DFT results

* Pd₃NiK₃O₈ (C2/m): r2SCAN+U antiferromagnetic transition temperature 23 K, MFA critical temperature Tc 36 K, paramagnetic Curie temperature θp 7.8 K, magnon bandwidth 26 meV, maximum magnon velocity 2.4 km s⁻¹, minimum magnon velocity v_min 1.2 km s⁻¹
* Ti₃Fe₃Bi₇O₂₁ (Cm): r²SCAN antiferromagnetic transition temperature 402 K, MFA critical temperature Tc 861 K, paramagnetic Curie temperature θp -808 K, magnon bandwidth 99 meV, maximum magnon velocity 37 km s⁻¹
* dittmarite-type KMnPO₄·H₂O: r2SCAN+U antiferromagnetic transition temperature 11 K, MFA critical temperature Tc 30 K, paramagnetic Curie temperature θp -41 K, magnon bandwidth 3.3 meV, maximum magnon velocity 1.2 km s⁻¹
* Fe₂Y₂Si₂B (C2/m): r²SCAN (remark: The state that began with all its spins parallel has lost its moments, and lies 29 meV per spin above this order in r2SCAN, which is far less than parallel spins do in the model. So its spins don't follow the model, and none of these values can be relied on) antiferromagnetic transition temperature 349 K, MFA critical temperature Tc 524 K, paramagnetic Curie temperature θp -807 K, magnon bandwidth 365 meV, maximum magnon velocity 150 km s⁻¹
* SrAg2RuF8 (P2/m): r²SCAN antiferromagnetic transition temperature 3.3 K, MFA critical temperature Tc 6.1 K, paramagnetic Curie temperature θp -1.9 K, magnon bandwidth 2.2 meV, maximum magnon velocity 1.2 km s⁻¹, minimum magnon velocity v_min 0.20 km s⁻¹
* UAgBa₂O₆ (C2/m): r²SCAN antiferromagnetic transition temperature 37 K, MFA critical temperature Tc 82 K, paramagnetic Curie temperature θp -84 K, magnon bandwidth 44 meV, maximum magnon velocity 39 km s⁻¹
* MnBa₂F₆ (I4/mmm): r2SCAN+U antiferromagnetic transition temperature 41 K, MFA critical temperature Tc 102 K, paramagnetic Curie temperature θp -105 K, magnon bandwidth 10 meV, maximum magnon velocity 4.7 km s⁻¹
* Tl2OsBr2Cl4 (C2/m): r2SCAN+rVV10 antiferromagnetic transition temperature 37 K, MFA critical temperature Tc 51 K, paramagnetic Curie temperature θp -64 K, magnon bandwidth 17 meV, maximum magnon velocity 12 km s⁻¹, minimum magnon velocity v_min 5.9 km s⁻¹
* CuBi₂O₄ (I4cm): r²SCAN antiferromagnetic transition temperature 104 K, MFA critical temperature Tc 161 K, paramagnetic Curie temperature θp -131 K, magnon bandwidth 100 meV, maximum magnon velocity 61 km s⁻¹, minimum magnon velocity v_min 9.1 km s⁻¹ [observed: CuBi2O4 (P4/ncc): Néel temperature = 42 K (by neutron diffraction)]
* GdCsSiS₄ (P2₁2₁2₁): r2SCAN+rVV10 antiferromagnetic transition temperature 0.16 K, MFA critical temperature Tc 1.2 K, paramagnetic Curie temperature θp -0.88 K, magnon bandwidth 0.11 meV, maximum magnon velocity 0.023 km s⁻¹
* C₁₄H₈Mn₂N₂O₁₀ (P2₁/c): r2SCAN+rVV10 antiferromagnetic transition temperature 5.6 K, MFA critical temperature Tc 16 K, paramagnetic Curie temperature θp -16 K, magnon bandwidth 1.6 meV, maximum magnon velocity 0.89 km s⁻¹
* RuGaBiO₆ (P4₂nm): r²SCAN antiferromagnetic transition temperature 60 K, MFA critical temperature Tc 84 K, paramagnetic Curie temperature θp -40 K, magnon bandwidth 36 meV, maximum magnon velocity 12 km s⁻¹, minimum magnon velocity v_min 5.6 km s⁻¹
* CoCaN (P4₂/mmc): r²SCAN antiferromagnetic transition temperature 627 K, MFA critical temperature Tc 1310 K, paramagnetic Curie temperature θp -733 K, magnon bandwidth 523 meV, maximum magnon velocity 180 km s⁻¹, minimum magnon velocity v_min 42 km s⁻¹
* CuY₂O₄ (Cmce): r²SCAN antiferromagnetic transition temperature 219 K, MFA critical temperature Tc 417 K, paramagnetic Curie temperature θp -244 K, magnon bandwidth 443 meV, maximum magnon velocity 150 km s⁻¹
* V3OF11 (Pc): r2SCAN+U+rVV10 antiferromagnetic transition temperature 12 K, MFA critical temperature Tc 27 K, paramagnetic Curie temperature θp -26 K, magnon bandwidth 14 meV, maximum magnon velocity 5.6 km s⁻¹
* ilmenite-type SnMnO₃ (R3̄): r2SCAN+U antiferromagnetic transition temperature 28 K, MFA critical temperature Tc 41 K, paramagnetic Curie temperature θp -57 K, magnon bandwidth 4.2 meV, maximum magnon velocity 1.6 km s⁻¹ [observed: SnMnO3 (corundum, R-3c): Curie-Weiss temperature = -190 K (powder, high-pressure phase, fit above 50 K)]